Computed values

| Compound | Space group | Case | Functional | Remark | Result | experimental value |
|---|---|---|---|---|---|---|
| B4 Co4 La3 N3 | I4/mmm | - | r²SCAN | - | bulk modulus B_0 184 GPa | - |
| eta-Ti4Zn2N | - | - | r²SCAN | - | mean net atomic charge of Ti from Bader analysis 1.12 e; mean net atomic charge of Zn from Bader analysis -1.30 e; mean net atomic charge of N from Bader analysis -1.87 e | - |
| As1 Bi1 Sr2 Zn1 | P21/m | - | r2SCAN+rVV10 | - | distance to the convex hull 29 meV/atom; crystal binding energy relative to isolated atoms 3.22 eV/atom; density 5.53 g/cc; E_form (SOC) -0.969 eV/atom | - |
| Ni3Nb(PO4)4 | Pm | - | r2SCAN+U | - | PDOS(E_F) of nickel 3d orbitals per eV per atom of Ni 0.14; PDOS(E_F) of niobium 4d orbitals per eV per atom of Nb 0.007; PDOS(E_F) of phosphorus 3p orbitals per eV per atom of P 0.004; PDOS(E_F) of oxygen 2p orbitals per eV per atom of O 0.11 | - |
| zinc-blende BeSe | F-43m | - | r²SCAN | - | directionally averaged linear thermal expansion coefficient α_L at 100 K 2.1 ppm/K; directionally averaged linear thermal expansion coefficient α_L at 200 K 5.6 ppm/K; directionally averaged linear thermal expansion coefficient α_L at 300 K 7.7 ppm/K; directionally averaged linear thermal expansion coefficient α_L at 400 K 8.8 ppm/K; directionally averaged linear thermal expansion coefficient α_L at 500 K 9.4 ppm/K; directionally averaged linear thermal expansion coefficient α_L at 700 K 9.9 ppm/K | - |
| Al6Si5 | R-3c | -0.8% biaxial strain in the (0001) plane | DD-RSH-CAM | - | calculated E_g (direct) 1.071 eV | - |
| Hg1 Mg3 O4 | Cmmm | V_Hg center | r2SCAN with HSE06 band edges | further charges may be stable | number of unpaired spins in charge state -1 1; number of unpaired spins in charge state -2 0.00 | - |
| O5 Sr2 W1 | C2 | - | DD-PBE0 | - | calculated energy gap 6.32 eV | O5 Sr2 W1 (Pna21): band gap 4.0 eV (powder, UV-vis diffuse reflectance) |